Computed values

beta-VO(PO4) by r²SCAN => static k value 12.9
tetragonal TeBr2Cl2 (#121) by HSE06 => calculated band-gap energy 3.48 eV
monoclinic Rb2Li4Zn2Te7 (rubidium lithium zinc telluride) (#12) by r²SCAN+rVV10 => density 4.51 g/cc, atomization energy per atom 2.79 eV per atom
orthorhombic YSBr (#59) by r²SCAN+D4 => E_form -2.32 eV per atom
orthorhombic ordered Bi2Se1.5S1.5 (#26) by r²SCAN+D4 => magnetization M 0.00 μB per atom
MnCrO4 (Cmmm) by r²SCAN+U => volume 9.4 Å^3/atom; vs experimental value: MnCrO4 (Cmcm): volume = 12.84 Å³/atom (298 K, diffraction)
2H-LiNbS2, -1.5% uniaxial strain along [0001] by PBEsol => wavenumber of the lowest-lying optical phonon at the Brillouin zone centre (negative if imaginary) 65.53 cm^-1, average κL at room temperature 16.20 W/m·K, lattice thermal conductivity κ⊥ (normal to c) at room temperature 21.77 W/m·K, isotopically pure lattice thermal conductivity κ_pure at room temperature, averaged over x, y and z 16.51 W/m·K
LaPb3 (Pm-3m) by PBE => wavenumber of the lowest-lying optical phonon at the Brillouin zone centre (negative if imaginary) 54.95 cm^-1
rhombohedral FeSe (iron selenide) (#166) by PBEsol => density 7.247 g/cc, nearest-neighbor distance averaged over all atoms 2.514 Å, unit-cell parameter a 3.292 Å, unit-cell edge length c 9.871 Å, average of the 6 shortest interatomic distances from the Fe site 2.514 Å; vs experimental value: FeSe (P4/nmm): density = 6.78 g/cm³
Co2CuAl2 (I4/mmm) by SevenNet-l3i5 (machine-learned potential) => wavenumber of the lowest-lying optical phonon at the Brillouin zone centre (negative if imaginary) 127.5 cm^-1
cubic Co-Be compound CoBe (#221) by r²SCAN => reflectivity at 58.4 nm (TDDFT) 17.0 %, reflectivity at 30.4 nm (TDDFT) 0.89 %, TDDFT absorption depth at 58.4 nm 6.8 nm, TDDFT absorption depth at 30.4 nm 23.8 nm
K2HgCoF6 (C2/m) by r²SCAN => density 4.90 g/cc, energy relative to competing phases 44 meV atom⁻¹, atomization energy per atom 3.60 eV per atom
trigonal Rb2PbF6 (rubidium lead fluoride) (#164) by r²SCAN => E_form -2.64 eV per atom
trigonal NaIn3O2F6 (#164) by r²SCAN => density 4.86 g/cc, energy relative to competing phases 60 meV atom⁻¹, atomization energy per atom 4.14 eV per atom
tetragonal MgZn2SSe2 (#119) by optB88-vdW => CBM effective mass 0.15 m₀
wurtzite BP (#186) by PBEsol => wavenumber of the lowest-lying optical phonon at the Brillouin zone centre (negative if imaginary) 209.8 cm^-1, orientationally averaged electronic relative permittivity εr,∞ 9.222, directionally averaged long-wavelength refractive index 3.037, refractive index difference ne − no 0.084; vs experimental value: BP (F-43m): refractive index = 3; BP (zinc-blende, F-43m): electronic permittivity = 8.2